Simulation summary

Crystal  Symmetry  Case  Functional  Remark  Calculated band gap [eV]  expt.
AlPOTeSe2  P1  -  DD-RSH-CAM  -  2.7  -
cubic CoAu7  Fm-3m  -  HSE12  not the ground state  0.0  -
CsRbPuBr6  Cc  -  r2SCAN+U  -  1.3  -
orthorhombic W3TeS5  Cmc2_1  -  HSE06  -  1.4  -
monoclinic In2Al4AsPSb4  Cm  -  HSE06  -  0.4  -
triclinic BaSrLaBiO6  P-1  -  an optimally tuned hybrid with spin-orbit coupling  -  4.0  -
tetragonal Cs3PtH5  P4/mbm  -  HSE06  -  3.0  -
rhombohedral K2PtTe3O12  R-3m  -  HSE06  -  2.8  -
orthorhombic Mn3Po2Te  Pmmn  -  HSE06  -  1.9  -
tetragonal K5CuO2Te  P4/mmm  -  DD-PBE0  -  3.6  -
tetragonal BaMgO2  P4/nmm  -  HSE06  -  4.2  -
orthorhombic NaGaH4  Cmcm  -  HSE06  -  5.9  -
Pt5Au  P-62m  on the lattice of Pt5Cu  r2SCAN  -  0.0  -
BiInSe3  R3m  -  HSE06  -  1.2  BiInSe3 (alloy, R-3m): band gap 0.85 eV (film, optical)
Cu3CdFe4O12  Im-3  -  HSE06  -  0.0  -
monoclinic Ge2Sn3C3  Pm  -  rVV10  -  0.0  -